r2SCAN meta-GGA run on Nb2Ni9Au (space group P4/mmm) finished: elastic constant (C11) = 309 GPa, elastic constant (C12) = 174 GPa, elastic constant (C13) = 171 GPa, elastic constant (C33) = 304 GPa, elastic constant (C44) = 114 GPa, elastic constant (C66) = 123 GPa
r2SCAN+rVV10 run on In2BiSb (space group P-4m2, #115) finished: theoretical band gap with spin-orbit coupling = 0.00 eV
G0W0+BSE run on HBr phase III, at 0.5 GPa finished: binding energy of the lowest direct exciton = 1.153 eV, energy of the lowest bright exciton = 6.120 eV, refractive index at 589 nm with excitons = 1.759
r2SCAN meta-GGA run on Sr2LaMg9 (space group R-3m, #166) finished: nearest neighbours (Mg–Mg) = 3.05 Å, nearest neighbours (La–Mg) = 3.62 Å, nearest neighbours (Sr–Mg) = 3.64 Å
r2SCAN meta-GGA run on Sr4Sn3O10 (space group I4/mmm, #139), (102) face, terminated by SnO2 over SrO, SrO, SnO2 and SrO, from the bulk band edges finished: surface ionization energy = 5.33 eV
r2SCAN meta-GGA run on Y3RhGa3Ge2 (space group P-62m, #189) finished: theoretical band gap = 0.00 eV
HSE06 hybrid DFT run on Sr3As4 (space group Fdd2, #43) finished: theoretical least direct gap = 1.42 eV
r2SCAN meta-GGA run on AgZnPS4 (space group I-4), at 300 K finished: frequency below which heat is carried in 100 nm grains (50%) = 37 cm-1, frequency below which heat is carried in 100 nm grains (90%) = 97 cm-1
r2SCAN+rVV10 run on amorphous In38Al23Si20Sn19 oxide (remark: a learned potential made the glass; this method failed its lab check; its conductivities tend to be low) finished: Allen-Feldman thermal conductivity (100 K) = 0.384 W/(m K), Allen-Feldman thermal conductivity (150 K) = 0.519 W/(m K), Allen-Feldman thermal conductivity (200 K) = 0.615 W/(m K), Allen-Feldman thermal conductivity (250 K) = 0.682 W/(m K), Allen-Feldman thermal conductivity (400 K) = 0.792 W/(m K), Allen-Feldman thermal conductivity (500 K) = 0.826 W/(m K)
r2SCAN0 run on cubic CoO (space group Fm-3m, #225) finished: formation energy = -1.81 eV/atom [observed: formation enthalpy -237.9 kJ/mol]
HSE06 hybrid DFT run on CuMnO2 (space group C2/m, #12) finished: electronic permittivity = 5.80, refractive index = 2.41, birefringence = 0.505, reflectance below the gap = 0.171, electronic polarisability = 6.80 Å³ per formula unit
r2SCAN+U run on NiIn2GeO6 (space group R3, #146) finished: formation energy = -1.76 eV/atom
r2SCAN meta-GGA run on Mn2FePd5 (space group I4/mmm, #139) finished: field gradient Vzz (Mn) = 1.45 ×10²¹ V/m², field gradient's asymmetry (Mn) = 0.03, quadrupole coupling size (Mn) = 11.6 MHz, highest NQR line (Mn) = 3.47 MHz, field gradient Vzz (Fe) = -4.01 ×10²¹ V/m², field gradient's asymmetry (Fe) = 0.00
r2SCAN+U run on BiFe(SeO3)3 (space group P212121), (001) surface, ending in Se over O finished: empty surface states below conduction bottom = 0.18 eV, tensile surface stress averaged over directions = -0.1 N/m
DFT (PBEsol) run on Cs2BrClF2 (space group I4mm, #107), neutral Br vacancy (VBr), 30-atom cell finished: net spin moment of the cell = 1 μB, largest spin moment on one atom = 0.503 μB
r2SCAN+D4 run on Sc2ZrN2 (space group P-3m1, #164) finished: theoretical band gap = 0.00 eV
r2SCAN meta-GGA run on YPd2In5 (space group Immm, #71) finished: formation energy = -0.49 eV/atom
TM run on B-Ta2O5 (space group C2/c), +2.25% uniaxial strain along [100] finished: energy relative to the unstrained cell = 4.377 meV/atom, uniaxial stress, positive in tension = 5.394 GPa
r2SCAN+U run on Na2Ni(SO4)2·4H2O (space group P21/c), (011) surface, ending in half a plane of O over half a plane of O, half a plane of O and Na finished: surface energy = 0.38 J/m2
HSE06 hybrid DFT run on Zr2NiAl (space group Pmm2, #25) finished: density of states within about 0.2 eV of the Fermi level = 0.616 states/eV per atom, mean Fermi velocity = 2.945 10⁵ m/s, shear modulus (Hill average) = 40.16 GPa, Young's modulus (Hill average) = 107.6 GPa, Poisson's ratio (Hill average) = 0.339, longitudinal speed of sound in a polycrystal = 5.174 km/s
HSE06 hybrid DFT run on TlBiTe2 (space group R-3m, #166), Pb on the Bi site (PbBi) finished: transition level above valence band (0/-1) = 0.00 eV, transition level below conduction band (0/-1) = 0.67 eV
r2SCAN meta-GGA run on Ba3In2O5F2 (space group I4/mmm), (105) surface, ending in half a plane of BaIn2O2 over Ba finished: surface energy = 0.82 J/m2
r2SCAN meta-GGA run on LaHg3 (space group P63/mmc) finished: states at Fermi level with spin-orbit coupling = 0.71 per eV per atom
r2SCAN+rVV10 run on Ge2Te2Se (space group Cmc2_1, #36), (130) face (remark: perhaps lowered by a distortion) finished: surface energy = 0.33 J/m2
r2SCAN with HSE06 band edges run on zinc blende AlP (space group F-43m, #216), Co on the Al site (CoAl) finished: zero phonon line (electron capture at charge 0) = 1.41 eV, relaxation energy (electron capture at charge 0) = 0.25 eV, mean phonon energy (electron capture at charge 0) = 45 meV, lower bound on the Huang Rhys factor (electron capture at charge 0) = 5.5, classical barrier to nonradiative capture (electron capture at charge 0) = 1.39 eV, emission peak if radiative (electron capture at charge 0) = 1.17 eV
r2SCAN meta-GGA run on AlPu3S6 (space group Cmc21) finished: theoretical least direct gap = 0.56 eV, theoretical band gap with spin-orbit coupling = 0.50 eV
r2SCAN+rVV10 shifted to the HSE06 gap run on CsTl2F3 (space group Pmc2_1, #26) finished: refractive index at 589 nm (along a) = 2.07, refractive index at 589 nm (along b) = 2.00, refractive index at 589 nm (along c) = 1.99
HSE06 hybrid DFT run on NaCl-type GaN finished: theoretical least direct gap = 4.14 eV [observed: GaN (P63mc): band gap 3.4 eV (bulk)]
DFT (PBEsol) run on Ba6Sr2MgCa3 (space group Imm2), +1.5% uniaxial strain along [100] finished: energy relative to the unstrained cell = 0.316 meV/atom, uniaxial stress, positive in tension = 0.163 GPa
r2SCAN+rVV10 run on Pm-3m LaAlO3(110) on a Pmc2_1 InGaN2(100) [wurtzite (11-20)] substrate finished: work of separation = 1.75 J/m², shortest distance across = 1.86 Å, interface dipole = -0.89 eV
r2SCAN meta-GGA run on Sc10Sn3Bi3 (space group P-62m, #189) finished: shear modulus = 46.5 GPa, Young's modulus = 115 GPa, Poisson ratio = 0.24, density = 6.23 g/cm³, hydrostatic bulk modulus = 72.1 GPa, universal anisotropy index = 0.07
r2SCAN meta-GGA run on ordered Mg0.75Cd0.25O (space group Pmmm, #47) finished: electron Frohlich coupling = 1.75, electron polaron binding = 124 meV, electron polaron mass = 0.44 m_e, hole Frohlich coupling = 3.82, hole polaron binding = 277 meV, hole polaron mass = 4.0 m_e